Simulation summary

CuMg$_{2}$GaS$_{4}$ (I-42m, #121), F dopant on a S site, in the growth that favours it most by r2SCAN with HSE06 band edges => defect formation enthalpy with the Fermi energy at midgap 1.59 eV
Tl2Cu(SeO3)2 (C2/m) by r2SCAN+U+rVV10 => V/N 17.1 Å³/atom
C-type VP$_{3}$O$_{9}$ by r2SCAN+U shifted to the HSE06 gap => refractive index along the b axis at 589 nm 1.64, real part of the refractive index for E ∥ c at 589 nm 1.66, n(589 nm) for E ⊥ bc 1.67
Fr$_{2}$AgScF$_{6}$ (Fm-3m, #225) by r2SCAN => m$_{e}$* 0.54 m_e
HgIn (I4$_{1}$md, #109) by r2SCAN => V/N 26.1 Å³/atom; vs experimental value: HgIn (R-3m): volume = 24.12 Å³/atom (diffraction)
BaSiO$_{3}$ (C2/c, #15) by r2SCAN => rms displacement of O along the a axis at 298 K 0.101 Å, rms displacement of O along the b axis at 298 K 0.101 Å, rms vibrational amplitude of oxygen in the c direction at 298 K 0.096 Å
Zn$_{4}$Se$_{3}$S (P-43m, #215), Li dopant on a Zn site, in the growth that favours it most by r2SCAN with HSE06 band edges (remark: further charges may be stable) => E$_{form}$ at the VBM (q = -1) 1.27 eV
La$_{3}$MgZn (Cmcm, #63) by r2SCAN => logarithmic derivative of the magnetic moment with respect to volume 1.64, bulk modulus (K) 33.5 GPa